Calculated properties

Calculations on tetragonal HfZr₃Ta₄N₄ [I4mm, No. 107] with PBEsol yield a lowest optical phonon at the zone centre (negative if imaginary) of 110.0 cm⁻¹.
As measured, Cl (Cmce) has a highest zone-centre phonon of 540 cm⁻¹ (15 K, Raman spectroscopy). Calculations on tetragonal Cl [I4/m, No. 87] with HSE06+D3 (remark: without LO-TO splitting) yield a top optical phonon of 564 cm⁻¹.
With r2SCAN, we obtain for rhombohedral Na₃TlF₆ [R3̄, No. 148] an energy of formation of -2.6 eV per atom.
With r2SCAN, we obtain for tetragonal CuInGa [P4₂/mmc, No. 131] a reflectance (450 nm) of 79 %, a reflectance (550 nm) of 76 %, a reflectance (633 nm) of 73 % and a reflectance (650 nm) of 71 %.
Calculations on C in place of Si at the interface of PdSi(001) on Si(111) (1.3×10¹⁴ per cm²) with r2SCAN (remark: another sort of site lies lower; an idealized interface; this method failed its lab check) yield a segregation energy (from the interior of Si) of -0.46 eV, a segregation energy (from the interior of PdSi) of -1.93 eV, a partition energy (inside PdSi less inside Si) of 1.47 eV and a shift of the electron barrier (doped less clean) of 0.01 eV.
Calculations on C24H16N2 [Cm] with HSE06 yield a calculated band gap of 3.7 eV.
Calculations on monoclinic Au₃P₁₁ [Cm, No. 8] (absolute temperature 300 K) with r2SCAN yield a median speed (heat carriers along the best direction) of 1.9 km/s and a median lifetime (heat carriers along the best direction) of 1.9 ps.
Calculations on Sr4La2MgRu2O12 [P4/nmm] with r2SCAN yield a mean Bader basin volume (Sr) of 16.2 Å³, a mean Bader basin volume (La) of 18.4 Å³, a mean Bader basin volume (Mg) of 4.1 Å³, a mean Bader basin volume (Ru) of 10.2 Å³ and a mean Bader basin volume (O) of 13.4 Å³.
Calculations on monoclinic Ba₃Y₂Cu₂PtO₁₀ [C2/m, No. 12] (absolute temperature 600 K) with r2SCAN yield a cubic forces at classical thermal displacements percent of harmonic of 22, a four phonon percent of heat carrying phonons scattering of 12 and a tunnelling percent of conductivity of 25.
With r²SCAN+rVV10, we obtain for trigonal LaHfPd₂Ga₂ [P3̄m1, No. 164] a density of states within about 0.2 eV of the Fermi level of 0.724 states/eV per atom.
Calculations on La2Rh3Ge [R-3m] (-1.5% biaxial strain in the (0001) plane) with HSE06 yield a lowest optical phonon at the zone centre (negative if imaginary) of 76.44 cm⁻¹.
Calculations on VCrGeC [P-3m1] with r2SCAN yield a bulk modulus of 172 GPa.
Calculations on La2Be3B6O15 [Cc] with r²SCAN+rVV10 yield an energy of formation of -3.0 eV per atom.
With r2SCAN, we obtain for cubic AlCr₂S₄ [Fd3̄m, No. 227] an interband ε2 (3 eV) of 2.5 and an interband ε2 (5 eV) of 8.3.
Calculations on monoclinic BaLaMnN₄ [P2₁/m, No. 11] with r²SCAN shifted to the HSE06 gap yield a refractive index at 589 nm (at 36° from c) of 2.93, a refractive index at 589 nm (along b) of 2.99 and a refractive index at 589 nm (at 19° from a) of 3.04.
Calculations on trigonal Mo₂Se₃S [P3m1, No. 156] with r²SCAN+rVV10 yield a density of 6.39 g/cm³, an energy above competing phases of 7 meV/atom and a cohesive energy of 4.67 eV/atom.
Calculations on monoclinic MnAg₂ [C2/m, No. 12] (biaxially strained by +1.5% in the (010) plane) with PBEsol yield a lattice constant a of 9.134 Å, a lattice constant b of 3.839 Å, a lattice constant c of 5.744 Å, a density of 9.412 g/cm³, a mean distance to the nearest neighbour of 2.756 Å and a shortest distance from Ag to its first shell of neighbours of 2.784 Å.
Calculations on monoclinic SnCl₄·8H₂O [C2/c, No. 15] with r²SCAN+rVV10 yield an energy above hull of 0.0 meV/atom, a cohesive energy of 3.50 eV/atom, a density of 2.10 g/cm³ and a formation energy with spin-orbit coupling of -1.124 eV/atom.
With r2SCAN, we obtain for Sr2(O2)F2 [C2/m] a mean Bader charge (Sr) of 1.67 e, a mean Bader charge (O) of -0.80 e and a mean Bader charge (F) of -0.86 e.
Calculations on SrSiS3 [P21/c] with HSE06 yield a calculated least direct gap of 4.30 eV and a calculated band gap with spin-orbit coupling of 4.16 eV.
Calculations on tetragonal Ag₄TeSe₅ [I4/m, No. 87] with r2SCAN (remark: without LO-TO splitting) yield a top optical phonon of 154 cm⁻¹.
With r2SCAN, we obtain for orthorhombic CaCuAg₂Al₂ [Cmmm, No. 65] a quadrupole coupling size (Al) of 7.37 MHz and a highest NQR line (Al) of 2.05 MHz.
Calculations on trigonal Sc₂Ni₃PtGa₂ [P3m1, No. 156] with r2SCAN yield a states at Fermi level with spin-orbit coupling of 0.66 per eV per atom.
With r2SCAN, we obtain for orthorhombic La₃AuGe₃ [Imm2, No. 44] an elastic constant (C11) of 117 GPa, an elastic constant (C12) of 50.6 GPa, an elastic constant (C13) of 50.2 GPa, an elastic constant (C22) of 113 GPa, an elastic constant (C23) of 39.0 GPa and an elastic constant (C33) of 140 GPa.
With r2SCAN, we obtain for orthorhombic SrCoAl₂ [Cmcm, No. 63] a field gradient Vzz (Sr) of -7.97 ×10²¹ V/m², a field gradient's asymmetry (Sr) of 0.81, a quadrupole coupling size (Sr) of 58.8 MHz, a highest NQR line (Sr) of 9.25 MHz, a field gradient Vzz (Co) of 3.69 ×10²¹ V/m² and a field gradient's asymmetry (Co) of 0.07.
Calculations on monoclinic TlTi₂Te₄ [C2/m, No. 12] with r²SCAN+rVV10 yield a states at Fermi level with spin-orbit coupling of 0.53 per eV per atom.
Calculations on cubic Ra₂AmReO₆ [Fm3̄m, No. 225] with r2SCAN yield an energy of formation of -2.7 eV per atom.
With r2SCAN, we obtain for cubic K₂B₆H₆ [Fm3̄m, No. 225] a static permittivity of 5.
Calculations on monoclinic RbCr₄TiSe₈ [C2/m, No. 12] with r2SCAN yield a states at the Fermi level per eV per atom of its element (Cr 3d) of 0.18, a states at the Fermi level per eV per atom of its element (Ti 3d) of 0.73 and a states at the Fermi level per eV per atom of its element (Se 4p) of 0.057.
With r2SCAN, we obtain for monoclinic Ba₂ZnGe [P2₁/m, No. 11] a volume of 35 Å³ per atom.
With r2SCAN, we obtain for LaRh2Ga2 [P4/nmm] an absorption of a small sphere in water (400 to 700 nm) of 17 μm²/μm³ and an absorption of a small sphere in water (700 to 1350 nm) of 5.3 μm²/μm³.
Calculations on a neutral O vacancy (V_O) in orthorhombic PrScO₃ [Pnma, No. 62] (oxygen-rich environment) with r2SCAN yield a defect formation energy of 6.8 eV.